scheelite-type DyVO$_{4}$; r2SCAN, harmonic; ratio of the lowest phonon gap's upper edge to its lower (1 if there is no gap) by r2SCAN: 1.44; zero-point energy by r2SCAN: 71.9 meV per atom; vibrational entropy at 298 K by r2SCAN: 114.0 J/(mol K) [expt.: DyVO4 (I41/amd): standard entropy = 148.3 J/(mol K) (298.15 K, adiabatic calorimetry)]
Tl$_{2}$Te$_{3}$ (C2/c); r2SCAN, harmonic; ratio of the lowest phonon gap's upper edge to its lower (1 if there is no gap) by r2SCAN: 1.32; zero-point energy by r2SCAN: 11.2 meV per atom; vibrational entropy at 298 K by r2SCAN: 304.0 J/(mol K)
Nb5O7 (P4/mmm); r2SCAN, harmonic; ratio of the lowest phonon gap's upper edge to its lower (1 if there is no gap) by r2SCAN: 1; zero-point energy by r2SCAN: 63.9 meV per atom; vibrational entropy at 298 K by r2SCAN: 222 J/(mol K)
Ti$_{3}$VC$_{4}$ (Cmmm); r2SCAN, harmonic; ratio of the lowest phonon gap's upper edge to its lower (1 if there is no gap) by r2SCAN: 1.07; zero-point energy by r2SCAN: 82.4 meV per atom; vibrational entropy at 298 K by r2SCAN: 104.8 J/(mol K)